[r2SCAN+rVV10] Ag2 Ba1 Se2 [P-3m1]: effective mass of electrons = 0.16 mₑ
[DFT-PBE] 6H-silicon carbide [P6_3mc], +3% strain applied along the [0001] axis: effective mass of electrons = 0.67 mₑ; vs measured: unstrained SiC (6H, P63mc): electron mass 0.69 m_e
[DFT-PBEsol] Al2 B1 Ga1 N4 [I-4]: effective mass of electrons = 0.47 mₑ
[RPBE] Li8 O1 Se3 [Pm-3m]: effective mass of electrons = 0.44 mₑ
[TPSS] cuprite cuprous oxide, pressurized to 8 GPa: effective mass of electrons = 0.95 mₑ; vs measured: Cu2O (cuprite, Pn-3m) at ambient pressure: electron mass 0.99 m_e
[DFT-PBE] ordered K0.75Li0.25I [Pm-3m]: effective mass of electrons = 0.39 mₑ